TiP2S6 in Fdd2 by r²SCAN+rVV10 => shear modulus of elasticity 6.7 GPa, Young's modulus 17.5 GPa, Poisson's ratio (μ) 0.31, density ρ 2.25 g/cm³, bulk modulus 13.7 GPa, AU 9.8
RaLaFe2O5 in Pmma by r²SCAN+U => shear modulus of elasticity 60 GPa, Young's modulus 157 GPa
Cu4VSe4 in P-43m by DFT (r2SCAN) => shear modulus of elasticity 30 GPa, Young's modulus 80 GPa
RbNdTe2 in R-3m by r²SCAN+rVV10 => shear modulus of elasticity 18.1 GPa, Young's modulus 45.1 GPa, Poisson's ratio (μ) 0.25, density ρ 5.18 g/cm³, bulk modulus 30.0 GPa, AU 1.1
BaCu2Ge3O9·H2O in Cmcm by DFT (r2SCAN) => shear modulus of elasticity 48.1 GPa, Young's modulus 124 GPa, Poisson's ratio (μ) 0.29, density ρ 5.10 g/cm³, bulk modulus 92.2 GPa, AU 0.40
CuFe(BO3)2 in R-3 by r²SCAN+U => shear modulus of elasticity 102 GPa, Young's modulus 258 GPa
cubic SrRuO3 by DFT (r2SCAN) => shear modulus of elasticity 95.3 GPa, Young's modulus 244 GPa, Poisson's ratio (μ) 0.28, density ρ 6.43 g/cm³, bulk modulus 184 GPa, AU 0.37; vs measured: SrRuO3 (Pnma): shear modulus = 60.1 GPa (sound velocities), Young's modulus = 161 GPa (sound velocities), Poisson's ratio = 0.343 (polycrystal, 97% dense, ultrasonic pulse-echo), bulk modulus = 171.7 GPa (polycrystal, 97% dense, ultrasonic pulse-echo); SrRuO3 (orthorhombic perovskite, Pnma): density = 6518 kg/m³
AgCuZnSiTe4 in I-4 by r²SCAN+rVV10 => shear modulus of elasticity 21.3 GPa, Young's modulus 56.7 GPa, Poisson's ratio (μ) 0.33, density ρ 5.80 g/cm³, bulk modulus 54.9 GPa, AU 0.71